DFT results

compound & space group & system & functional & result & experiment \\
\hline
Ga$_2$PtPd$_9$ & P4/mmm & - & r²SCAN & ρλ along the worst axis 16.4 ×10⁻¹⁶ Ω m² & - \\
hexagonal molybdenum phosphide & - & - & r²SCAN & modulus of elasticity in shear 146 GPa; Young's modulus 362 GPa; Poisson's ratio ν 0.24; density ρ 7.31 g/cm^3; incompressibility K 227 GPa; A^U 0.21 & density = 7.34 g/cm³, bulk modulus = 213 GPa (WC-type hexagonal, powder, 300 K, high-pressure synchrotron XRD) \\
Ag$_2$EuBa & Pmn2$_1$ & - & r²SCAN & mean Bader basin volume V$_{Bader}$ of Ba 32.5 Å3; mean Bader basin volume V$_{Bader}$ of Eu 26.1 Å3; mean Bader basin volume V$_{Bader}$ of Ag 35.5 Å3 & - \\
Sr$_6$SeS$_5$ & C2/m & Li$_\text{Sr}$, site 8j at 0.25 0.33 0.75 & r2SCAN+rVV10 with HSE06 band edges & E(−/0) - E$_{VBM}$ 0.68 eV; E$_{CBM}$ - E(−/0) 2.67 eV & - \\
SnCuSb$_2$ & I$\bar{4}$2d & (110) slab, 10.9 Å film & r2SCAN+SOC & electronic DOS in a window of about ±0.2 eV centered on the Fermi energy 0.334 states/eV per atom & - \\
U$_3$K$_2$Te$_4$O$_{18}$ & P$\bar{1}$ & - & r²SCAN & effective mass of holes at an angle of 12° to [101] 2.9 m0; effective mass of holes at an angle of 18° to [11$\bar{1}$] 5.0 m0; effective hole mass along a direction 18 degrees from the crystallographic b axis 7.9 m0 & - \\
La3Cu2Sn2 & Immm & (100) surface, 10.9 Å film & r²SCAN & surface energy σ 1.12 J m⁻² & - \\
NiBO$_2$ & I$\bar{4}$2d & - & r2SCAN+U & K$_0$ 225 GPa & - \\